When Co2FeSi (Fm-3m) is measured, the formation enthalpy is -154 kJ/mol (powder, 298 K, high-temperature direct synthesis calorimetry). According to HSE06, Co2FeSi (Pm-3m, cubic) (remark: doubtful: it includes the strain energy of another functional's geometry) has an energy of formation of -0.47 eV/atom. At the r2SCAN level, Y3MgAgAu2In2 (Amm2, orthorhombic) shows a states at Fermi level with spin-orbit coupling of 0.52 per eV per atom. At the r2SCAN level, a substitutional Co impurity at the Mn site (Co_Mn) in TiMnCu4In2 (P4/mmm, tetragonal) (1/4 substitution) shows a density of states within about 0.4 eV of the Fermi level of 0.377 states/eV per atom, a spin polarisation near the Fermi level of 7.98 %, a net spin moment of the cell of 16.54 μB and a largest spin moment on one atom of 3.993 μB. According to r2SCAN, CaZnOSe (P63mc, hexagonal) (fixed CaZnOS cell) has a lowest optical phonon at the zone centre (negative if imaginary) of 65.22 cm⁻¹. At the r2SCAN with HSE06 band edges level, N on O's site in Ba5Pt2O9 (P321) (site 3f at 0.15 0 0.5, in the growth that favours it most) shows a formation energy with Fermi level at valence band top (charge 0) of 3.12 eV and a formation energy with Fermi level at valence band top (charge -1) of 4.90 eV. At the HSE06 level, orthorhombic Cu4O(AsO4)2 shows a sizes of the largest moments within atomic spheres (Cu) of 0.76 μB and a sizes of the largest moments within atomic spheres (O) of 0.15 μB. According to r2SCAN, Sc3Hf2Sb3 (P63/mcm) has an energy of formation of -0.82 eV/atom. According to r2SCAN, a neutral vanadium monovacancy (v_V) (site 2 of 2) in V2CrGaO6 (R3, rhombohedral) (40-atom simulation cell) has a net spin moment of the cell of 1 μB and a largest spin moment on one atom of 2.473 μB. According to r2SCAN, oP10-CrB4 (T = 300 K) (remark: metallic, and in good metals electrons carry most of the heat; the lattice part leaves out scattering by electrons, so may be too high) has an electronic thermal conductivity by Wiedemann Franz at 300 K of 47 W/(m K), a lattice thermal conductivity (a) of 65 W/(m K), a lattice thermal conductivity (b) of 80 W/(m K) and a lattice thermal conductivity (c) of 73 W/(m K). At the MACE-MPA-0 (machine-learned potential) level, Ti3Ni5Al4 (Pmm2, orthorhombic) (remark: doubtful: it relaxed to a cell whose proportions differ from the given one's by over 8%) shows an energy of formation of -0.44 eV/atom. At the PBE0 level, the vacancy-Y pair (V_O–Y_Hf) in HfO2 (Pca21, orthorhombic) shows a binding energy (positive if they attract) (Y_Hf(0) + v_O(+2) → Y_Hf–v_O(+2)) of 0.51 eV, a binding energy (positive if they attract) (Y_Hf(-1) + v_O(+2) → Y_Hf–v_O(+1)) of 0.74 eV, a binding energy (positive if they attract) (Y_Hf(-1) + v_O(+1) → Y_Hf–v_O(0)) of 0.59 eV, a binding energy (positive if they attract) (Y_Hf(-1) + v_O(0) → Y_Hf–v_O(-1)) of 0.04 eV and a binding energy (positive if they attract) (Y_Hf(-1) + v_O(-2) → Y_Hf–v_O(-3)) of -0.06 eV. At the r2SCAN shifted to the HSE06 gap level, Li4GeIrO6 (C2, monoclinic) shows a refractive index at 589 nm (along a) of 1.41, a refractive index at 589 nm (along b) of 2.82 and a refractive index at 589 nm (perpendicular to the ab plane) of 2.14. At the r2SCAN level, LaYO3 (C2, monoclinic) shows a strongest infrared line of 274 cm-1, a strongest infrared line's intensity of 710 km/mol, a total infrared intensity of 4428 km/mol and a highest polar longitudinal frequency of 580 cm-1. At the r2SCAN+U shifted to the HSE06 gap level, KCoP3O9 (P-6c2, hexagonal) shows a refractive index at long wavelengths of 1.58, an electronic permittivity of 2.49, a refractive index at 589 nm of 1.59, a birefringence at long wavelengths of 0.027, a birefringence at 589 nm of 0.029 and a Abbe number of 75. According to r2SCAN, Fe4ZnAl (Cmcm, orthorhombic) has a magnetisation of 1.59 T and a spin polarisation at Fermi level of -20 %. According to r2SCAN, M-YTaO4 (C2/c) (at 600 K) has a frequency below which heat is carried in 100 nm grains (50%) of 88 cm-1 and a frequency below which heat is carried in 100 nm grains (90%) of 423 cm-1.